First-principles data

Task: estimate the rVV10 result for ZnHoCsTe3 (Cmcm).
Answer: volume 36.3 Å³ per atom
Experiment gives it a volume of 35.31 Å³/atom (153 K, diffraction).